First-principles data

compound  space group  method  result  expt.
calcite-type SrCO3  R-3c  r2SCAN meta-GGA  density 3.40 g/cm³; energy above competing phases 53 meV/atom  SrCO3 (strontianite, Pnma): density 3.7 g/cm³ (298 K)
Rb2C3O3  P-62m, hexagonal  r2SCAN meta-GGA  volume 17.3 Å³/atom  -
NbTaN  P4/nmm, tetragonal  DFT (PBEsol)  resistivity times mean free path, ρλ (in the basal plane) 6.778 10⁻¹⁶ Ω m²; resistivity times mean free path, ρλ (along c) 30.53 10⁻¹⁶ Ω m²; Poisson's ratio (Hill average) 0.307; longitudinal speed of sound in a polycrystal 5.934 km/s; transverse speed of sound in a polycrystal 3.132 km/s; elastic Debye temperature 445.1 K  -
B2AsSb  P-4m2, tetragonal  DFT (PBEsol)  energy of formation 0.22 eV/atom  -
Zr2IBrCl2  Pm  r²SCAN+rVV10  volume 24.9 Å³/atom  -
magnesium oxide  Fm-3m, cubic  HSE06 hybrid DFT  calculated band gap 6.17 eV  band gap 7.5 eV (rocksalt, direct)
thallium tetrathiophosphate  R3m, rhombohedral  r²SCAN+rVV10  volume 25.2 Å³/atom  Tl3PS4 (Pnma): volume 26.53 Å³/atom (diffraction)
PbHgBa  P3m1, trigonal  r2SCAN meta-GGA  bulk modulus 32 GPa  -